First-principles data

Within HSE06 hybrid DFT, B1 Cu1 S1 Se1 in Pna2$_1$ is found to have a computed least direct gap of 3.04 eV.
Within DFT-LDA, Heusler HfPd2Al in Fm-3m is found to have a formation energy of -0.86 eV per atom.
A (100)-oriented surface of Mo1 Si6 W2 in C2/m (5.9 Å film) was studied in DFT-LDA, where its density of states within about 0.2 eV of the Fermi level equals 0.468 states/eV per atom.
As3 Pb1 in R$\bar{3}$m was studied in r2SCAN+rVV10, where its density equals 6.99 g/cm³, its energy above competing phases equals 8 meV/atom, its cohesive energy equals 3.11 eV/atom and its states at Fermi level equals 0.25 per eV per atom.
Au1 Ba1 F1 S1 in P4/nmm was studied in LAK, where its volume equals 21.9 Å³ per atom.
Within r2SCAN+D4, Al1 F4 Ga1 in P4/mmm is found to have a volume of 13.2 Å³ per atom.
S6 Ti2 Zr1 in P$\bar{3}$1m was studied in HSE06 hybrid DFT, where its computed least direct gap equals 1.61 eV.
As measured, YPt3 (Pm-3m) has a volume of 16.93 Å³/atom (diffraction). Within DFT (PBE), L12 YPt$_3$ is found to have a volume of 17.5 Å³ per atom.
Cl1 Cu1 N1 in Pbam was studied in r2SCAN+rVV10, where its computed band gap equals 1.52 eV.
Within HSEsol, Rb1 Sb1 Zn1 in P6$_3$/mmc is found to have a computed band gap of 1.19 eV.
Within TPSS, PtCoO$_2$ delafossite (remark: doubtful: it includes the strain energy of another functional's geometry) is found to have a formation energy of -0.87 eV per atom.
I6 La1 Li1 Sr1 in P$\bar{3}$1c was studied in r2SCAN meta-GGA, where its volume equals 42.9 Å³ per atom.
Within r2SCAN meta-GGA, Al2 Si2 Sr1 in P$\bar{3}$m1 is found to have a volume of 22.6 Å³ per atom.
Within HSE06 hybrid DFT, Ba3 N2 Ra3 Sb2 in P$\bar{6}$m2 is found to have a computed band gap of 1.52 eV.
Cd1 Co1 La4 in F$\bar{4}$3m was studied in r2SCAN meta-GGA, where its net magnetic moment equals 0.00 μB per atom.
1T-SnSSe (+1% biaxial strain in the (0001) plane) was studied in SevenNet-l3i5+D3(BJ) (machine-learned potential), where its lowest optical phonon at the zone centre (negative if imaginary) equals 117.7 cm⁻¹.
Within r2SCAN meta-GGA, BaSrMg4 in P63mc is found to have a formation energy of -0.10 eV per atom.
Within DFT (PBEsol), Al2 Ga1 Sb3 in I$\bar{4}$m2 (remark: without LO-TO splitting) is found to have a highest zone-center phonon frequency of 334 cm⁻¹.
In the lab, As2Se3 (P21/c) shows a formation enthalpy of -85.9 kJ/mol (at 298 K, by fluorine combustion calorimetry). Within r2SCAN+rVV10, monoclinic As$_2$Se$_3$ in P2$_1$/c is found to have a formation energy of -0.14 eV per atom.
Cd1 Mg2 S3 Se1 Zn1 in Cm (+1.2% biaxial strain in the (001) plane) was studied in PBE0@PBE, where its computed smallest direct gap equals 3.669 eV.
Experimentally, CdSe (P63mc) has a volume of 28.05 Å³/atom (diffraction). zinc blende CdSe was studied in DFT (PBEsol), where its volume equals 28.2 Å³ per atom.
C2 Si1 Sn1 in P$\bar{4}$m2 (-0.5% biaxial strain in the (100) plane) was studied in PET-OMat-S (machine-learned potential), where its energy relative to the unstrained cell equals 0.797 meV/atom and its mean in-plane stress, positive in tension equals -1.935 GPa.
Cd1 Ge1 Li2 Se4 in Pmn2$_1$ was studied in r2SCAN meta-GGA, where its formation energy equals -0.89 eV per atom.
Cs3 Mn3 O16 V4 in P$\bar{1}$ was studied in r2SCAN+U, where its density equals 3.89 g/cm³ and its energy above competing phases equals -18 meV/atom.
I2 Ni3 O12 in P$\bar{3}$ was studied in r2SCAN meta-GGA, where its formation energy equals -0.52 eV per atom.
Measurements on GaSb (F-43m) find a band gap of 0.7 eV (ZnS type, 298 K). zinc blende GaSb was studied in r2SCAN meta-GGA, where its computed least direct gap equals 0.42 eV.
Br1 Cd4 Cs2 Rh2 in P4/mmm was studied in r2SCAN meta-GGA, where its formation energy equals -0.49 eV per atom.
Within DFT (PBE), B2 F2 O3 Sn1 in P31m is found to have a volume of 11.2 Å³ per atom.
CuInSe2, doped with 10^18 cm⁻³ Mg, grown at 950 °C with anion share 1 and copper share 1 was studied in VASP (PBEsol with hybrid band edges), where its log10 of the compensating charge per cm³ equals 20.84 and its supersaturation equals -0.905 eV.
In experiments on MnPdSb (F-43m), the volume is 20.16 Å³/atom (diffraction). Within r2SCAN meta-GGA, MnPdSb in P4/nmm is found to have a volume of 18.9 Å³ per atom.
CuSb2Te2I in P-3m1 was studied in r2SCAN meta-GGA, where its width of the hyperbolic range of photon energy equals 0.00 eV, its chroma C* equals 6, its lightness L* equals 79, its redness a* equals -6, its yellowness b* equals -2 and its least plasma energy over polarisations equals 0.45 eV.
Experiment gives Cr1 O3 (Ama2) a volume of 14.71 Å³/atom (diffraction). Cr1 O3 in Ama2 (no spin) was studied in r2SCAN+U, where its volume equals 14.7 Å³ per atom.